Within HSE, Li2SnS3 in C2/c is found to have a computed least direct gap of 2.35 eV and a computed band gap with spin-orbit coupling of 2.30 eV. When it is measured, the band gap is 2.38 eV and the band gap is 2.38 eV (monoclinic). Na3Mg2CoO6 in C2/m, no. 12 was studied in r²SCAN+U shifted to the HSE06 gap, where its refractive index at 589 nm (perpendicular to the ab plane) equals 2.46, its refractive index at 589 nm (at 24° from b) equals 3.00 and its refractive index at 589 nm (at 24° from a) equals 3.19. Within r²SCAN, TaVCo in Amm2, no. 38 is found to have a plasma frequency of 1.51 eV, a rms Fermi velocity of 1.18 ×10⁵ m/s, a resistivity times mean free path of 27.7 ×10⁻¹⁶ Ω m², a lowest plasma frequency of 1.41 eV, a highest plasma frequency of 1.58 eV and a resistivity times mean free path along best axis of 25.7 ×10⁻¹⁶ Ω m². Within r²SCAN+U, KNaMnO2 in Cccm, no. 66 is found to have a rms displacement along one axis at 0 K (K) of 0.067 Å, a rms displacement along one axis at 0 K (Na) of 0.064 Å, a rms displacement along one axis at 0 K (Mn) of 0.045 Å and a rms displacement along one axis at 0 K (O) of 0.065 Å. Li10N3I in P-6m2, no. 187 was studied in r²SCAN shifted to the HSE06 gap, where its computed onset above band gap equals 0.50 eV, its onset of direct absorption at 10 per μm equals 3.25 eV, its direct absorption at 589 nm equals 0.00 per μm and its efficiency of an ideal solar cell 0.5 μm thick by direct absorption equals 4.3 %. SrBa2Br5Cl in Cm, no. 8 was studied in GGA-PBEsol, where its elastic Debye temperature equals 162.0 K. Fe2O(CO3)2 in C2/c, no. 15 was studied in r²SCAN+U+rVV10, where its field gradient Vzz (Fe) equals -7.70 ×10²¹ V/m², its field gradient's asymmetry (Fe) equals 0.20, its field gradient Vzz (C) equals 2.80 ×10²¹ V/m² and its field gradient's asymmetry (C) equals 0.21. F-43m BeTe(111)A on P21/c BaO2H2(001), fit 2 was studied in r²SCAN+rVV10, where its work of separation equals 1.24 J/m², its shortest distance across equals 1.58 Å and its interface dipole equals 2.53 eV. Sr2In2PAs in P-6m2 was studied in GGA-PBEsol, where its energy of formation equals -0.48 eV per atom. Within r²SCAN, NbNi9Cu2 in P4/mmm, no. 123 is found to have a field gradient Vzz (Nb) of -0.12 ×10²¹ V/m², a field gradient's asymmetry (Nb) of 0.00, a quadrupole coupling size (Nb) of 0.935 MHz, a highest NQR line (Nb) of 0.156 MHz, a field gradient Vzz (Cu) of 0.23 ×10²¹ V/m² and a field gradient's asymmetry (Cu) of 0.00. Sr2Ir4Ge3Sb in P-4m2 was studied in r²SCAN, where its mean Bader charge (Sr) equals 1.42 e, its mean Bader charge (Ir) equals -1.05 e, its mean Bader charge (Ge) equals 0.29 e and its mean Bader charge (Sb) equals 0.50 e. RbInP(010) surface in C2/m, no. 12 (8.3-Å-thick slab) was studied in HSE, where its surface energy equals 0.45 J/m². In2Se5 in Cc, no. 9 was studied in HSE, where its computed layer band gap equals 2.43 eV. Within r²SCAN+rVV10, MgAu2HF11 in P21/c, no. 14 is found to have an electron mass within layers of 7.8 m_e, an electron density of states mass of 9.1 m_e, an effective density of conduction states at 300 K of 6.9e+20 per cm³, a distance to the next conduction band of 0.00 eV, a hole mass of 11 m_e and a hole mass within layers of 23 m_e. Within r²SCAN, Ba2IrO4(101) surface in I41/acd, no. 142 (outermost layer O, subsurface BaO and Ir) is found to have a work function of 3.66 eV. Within r²SCAN with HSE06 band edges, S vacancy in Cu2CdSiS4 in Pmn21 (site 4b at 0.22 0.84 0.87) is found to have a unpaired electrons (charge +2) of 0.00, a unpaired electrons (charge 0) of 0.00, a unpaired electrons (charge -1) of 1 and a unpaired electrons (charge -2) of 0.00.